Simulation summary

Calculations on Al₂Ga₂Sr (space group No. 129) with r2SCAN yield an absorption of a small sphere in water (400 to 700 nm) of 9.1 μm²/μm³ and an absorption of a small sphere in water (700 to 1350 nm) of 5.2 μm²/μm³. With PBEsol, we obtain for HfTi4Bi4 (space group I4/m) a density of 9.77 g/cm³, an energy above competing phases of 24 meV/atom and a states at Fermi level of 1.25 per eV per atom. With r2SCAN+rVV10, we obtain for HgB2Se2 (space group P-3m1) a volume of 19 Å³/atom. Calculations on Zn substituting for Tl (site 1 of 2) in FrI₄Tl₃ (space group No. 65) (site fraction 1/12) with r2SCAN yield a net spin moment of the cell of 1 μB and a largest spin moment on one atom of 0.530 μB. With r2SCAN, we obtain for half-Heusler NiSbTb (remark: 4f levels left out) an energy above hull of 0.0 meV/atom, a density of 8.88 g/cm³ and a formation energy with spin-orbit coupling of -1.010 eV/atom. With r2SCAN+rVV10, we obtain for MnIr(101) (P4/mmm) on BaGeO₃(001) (P2₁2₁2₁) (remark: this method failed a lab check: work of separation) a work of separation of 1.13 J/m². With PBEsol, we obtain for IrRuScZr (space group No. 216) a lowest optical phonon at the zone centre (negative if imaginary) of 163.4 cm⁻¹. With r2SCAN shifted to the HSE06 gap, we obtain for clinoenstatite (MgO₃Si) (space group No. 14) an onset of direct absorption at 1 per μm of 7.09 eV, a calculated onset above band gap of 0.37 eV, an onset of direct absorption at 10 per μm of 8.22 eV, a direct absorption at 589 nm of 0.00 per μm and an efficiency of an ideal solar cell 0.5 μm thick by direct absorption of 0.0 %. With PET-OMAD-S (machine-learned potential), we obtain for GeSiWZr (space group No. 25) a shear modulus (Hill average) of 42.06 GPa, a Young's modulus (Hill average) of 115.9 GPa, a Poisson's ratio (Hill average) of 0.378, a longitudinal speed of sound in a polycrystal of 4.789 km/s, a transverse speed of sound in a polycrystal of 2.122 km/s and an elastic Debye temperature of 278.9 K. Calculations on CuAu-ordered CuInS₂ with PBEsol yield a bulk modulus of 77 GPa. When CuInS2 (I-42d) is measured, the bulk modulus is 75 GPa. With r2SCAN, we obtain for a (112̄0)-oriented film of F₃Ni (~10 Å thick, outermost F replaced by H) a net magnetic moment of 0.2 μB/atom. Calculations on ZrB₂(101̄1) (P6/mmm)/MgAl₂C₂(0001) (P3̄m1) with r2SCAN+rVV10 with HSE06 band edges (remark: this method failed a lab check: a barrier's change between two metals on one substrate) yield an electron barrier of 1.99 eV and a hole barrier of 0.53 eV. With r2SCAN, we obtain for SrCuIn (space group P21/m) a states at the Fermi level of 0.54 per eV per atom. Calculations on Cl₉CsMn₄ (space group No. 88) with r2SCAN+U+rVV10 yield a hole mass (in the ab plane) of 34 m_e and a hole mass (along c) of 11 m_e. With r2SCAN, we obtain for ScMg3Pd3 (space group R3m) (remark: metallic, and in good metals electrons carry most of the heat) a bulk over shear modulus of 3.25, a longitudinal sound speed of 4.57 km/s, a transverse sound speed of 2.14 km/s, a mean sound speed of 2.40 km/s, a Debye temperature of 273 K and a minimum lattice thermal conductivity of 0.71 W/(m K). Calculations on a neutral missing Sr atom in Al₂Sn₂Sr₃ (space group No. 71) (4j, frac. coords. 0.5 0 0.18, μ_Sr at the Sr-rich limit) with r2SCAN yield a unrelaxed formation energy of 2.44 eV. With HSE06, we obtain for Ga2AlN3 (space group P31m) a calculated band gap of 3.9 eV. In the lab, Ga2AlN3 (alloy, P63mc) shows a band gap of 4.09 eV (film, photoluminescence peak). With r2SCAN+rVV10, we obtain for Br₄CdCs₂ (space group No. 62) a formation energy of -1.6 eV/atom. Calculations on GeP₄Sr₄ (space group No. 218) with r2SCAN+SOC yield a valence spin splitting of 0.00 meV and a conduction spin splitting of 0.00 meV. Calculations on Pb₂SnTe₄Zn (space group No. 123) with PET-OMat-S (machine-learned potential) yield a volume of 32 Å³/atom. Calculations on LaMnOSb (space group No. 129) (at T = 600 K) with r2SCAN yield a frequency below which heat is carried (50%) of 51 cm-1 and a frequency below which heat is carried (90%) of 189 cm-1. Calculations on holes in AgCdGaTe₃ (space group No. 8) with r2SCAN+SOC (remark: The undoped crystal's own electrons and holes change the coefficient by 10 μV/K or more up to 10¹⁹ per cm³ at 600 K and up to 10¹⁹ at 900 K, and the second set's often at heavier doping and lower temperature too. Those values, of which some even have their sign reversed, hang on the gap, and on giving electrons and holes the same relaxation time. r2SCAN usually makes a gap too narrow. HSE06 gives these bands a gap of 0.61 eV) yield a highest power factor over relaxation time (300 K) of 7.2 ×10¹⁰ W/(m K² s), a highest power factor over relaxation time (600 K) of 18 ×10¹⁰ W/(m K² s) and a highest power factor over relaxation time (900 K) of 27 ×10¹⁰ W/(m K² s). With OFR2, we obtain for CuScZr₄ (space group No. 123) (remark: doubtful: it includes the strain energy of another functional's geometry) a formation energy of 0.0 eV/atom. Calculations on CaPb2UO6 (space group P21/c) with r2SCAN yield a highest polar longitudinal frequency of 649 cm-1. Calculations on GaLa₂P₃Pd₄ (space group No. 115) with r2SCAN yield a states at the Fermi level of 0.40 per eV per atom. With r2SCAN, we obtain for PtCuAu3 (space group C2/c) an absorption of a small sphere in water (400 to 700 nm) of 22 μm²/μm³ and an absorption of a small sphere in water (700 to 1350 nm) of 5.1 μm²/μm³. Calculations on AgBaH₆Ir (space group No. 216) with PBEsol yield a hole mass (harmonic mean over directions) of 1.015 m_e. Calculations on TiCoGe2 (space group P4/nmm) with r2SCAN yield a density of states within about 0.2 eV of the Fermi level of 0.557 states/eV per atom. With r2SCAN+SOC, we obtain for Ag₂GaInSe₄ (space group No. 82) (remark: The undoped crystal's own electrons and holes change the coefficient by 10 μV/K or more up to 10¹⁸ per cm³ at 600 K and up to 10¹⁹ at 900 K, and the second set's often at heavier doping and lower temperature too. Those values, of which some even have their sign reversed, hang on the gap, and on giving electrons and holes the same relaxation time. r2SCAN usually makes a gap too narrow. HSE06 gives these bands a gap of 1.15 eV) a undoped Seebeck coefficient (a, 600 K) of -400 μV/K, a undoped Seebeck coefficient (a, 900 K) of -271 μV/K, a undoped Seebeck coefficient (c, 600 K) of -384 μV/K and a undoped Seebeck coefficient (c, 900 K) of -268 μV/K. With r2SCAN, we obtain for CaO₆Ru₂Sr (space group No. 26) an elastic constant (C11) of 336 GPa, an elastic constant (C12) of 128 GPa, an elastic constant (C13) of 119 GPa, an elastic constant (C22) of 277 GPa, an elastic constant (C23) of 167 GPa and an elastic constant (C33) of 280 GPa. With r2SCAN+rVV10, we obtain for C₉H₁₆B₉CoP₂ (space group No. 2) an electrons per atom (filled shells, P 3p) of 3.1, a band centre from the valence band top (filled shells, P 3p) of -3.38 eV, an electrons per atom (filled shells, H 1s) of 0.8 and a band centre from the valence band top (filled shells, H 1s) of -4.55 eV. Calculations on O on As's site in AgAl3As2Se2 (space group P-4m2) with HSE06 (remark: further charges may be stable) yield a transition level above valence band (+1/-1) of 1.27 eV and a transition level below conduction band (+1/-1) of 0.79 eV.